Simulation summary

* MnFeP2O7 (P1, #1): r2SCAN+U largest atomic magnetic moment 4.22 μ_B, magnetisation μ_0M 0.00 T, FM stabilisation energy against the most favourable competing order -2 meV per magnetic atom
* MnCu4In (F-43m, #216): r²SCAN largest atomic magnetic moment 4.21 μ_B, magnetisation μ_0M 0.59 T, absolute spin polarisation at the Fermi level 30 %, FM stabilisation energy against the most favourable competing order 68 meV per magnetic atom [expt.: MnCu4In (P63mc): ordered moment 4.5 μB (for Mn, at 22 K, by neutron diffraction)]
* V2OBr4 (C2/m): r2SCAN+rVV10 largest atomic magnetic moment 1.39 μ_B, magnetisation μ_0M 0.00 T, FM stabilisation energy against the most favourable competing order -3 meV per magnetic atom
* YMnCo (Imma, #74): r²SCAN largest atomic magnetic moment 3.35 μ_B, magnetisation μ_0M 0.89 T, absolute spin polarisation at the Fermi level 61 %, FM stabilisation energy against the most favourable competing order 57 meV per magnetic atom
* KFe2Co2As4 (P2/m, #10): r²SCAN (remark: the magnetic order is undecided) largest atomic magnetic moment 2.52 μ_B, magnetisation μ_0M 0.00 T, absolute spin polarisation at the Fermi level 0.0 %
* RbCo2F6 (P2_1/m, #11): r2SCAN+U largest atomic magnetic moment 3.06 μ_B, magnetisation μ_0M 0.09 T, FM stabilisation energy against the most favourable competing order -91.5 meV per magnetic atom
* Li3Mn2Cu2P3 (I4mm, #107): r²SCAN largest atomic magnetic moment 3.70 μ_B, magnetisation μ_0M 0.00 T, FM stabilisation energy against the most favourable competing order -470 meV per magnetic atom
* Ba2NiF6 (I4/mmm): r2SCAN+rVV10 largest atomic magnetic moment 1.66 μ_B, magnetisation μ_0M 0.00 T, FM stabilisation energy against the most favourable competing order -80 meV per magnetic atom [expt.: ordered moment 1.9 μB (tetragonal, for Ni, 4.2 K)]
* MnPb8O (Pmmn): r²SCAN largest atomic magnetic moment 3.49 μ_B, magnetisation μ_0M 0.00 T, absolute spin polarisation at the Fermi level 0.0 %, FM stabilisation energy against the most favourable competing order -435 meV per magnetic atom
* GdSc2 (P6/mmm, #191): PBE largest atomic magnetic moment 7.17 μ_B, magnetisation μ_0M 0.00 T, absolute spin polarisation at the Fermi level 0.0 %, FM stabilisation energy against the most favourable competing order -49 meV per magnetic atom
* CeNi3 (R-3m, #166): r²SCAN (remark: the magnetic order is undecided) largest atomic magnetic moment 0.27 μ_B, magnetisation μ_0M 0.03 T, absolute spin polarisation at the Fermi level 26 %, FM stabilisation energy against the most favourable competing order 1 meV per magnetic atom
* MnIrBeSi (F-43m, #216): r²SCAN largest atomic magnetic moment 3.50 μ_B, magnetisation μ_0M 0.94 T, absolute spin polarisation at the Fermi level 92 %, FM stabilisation energy against the most favourable competing order 168.2 meV per magnetic atom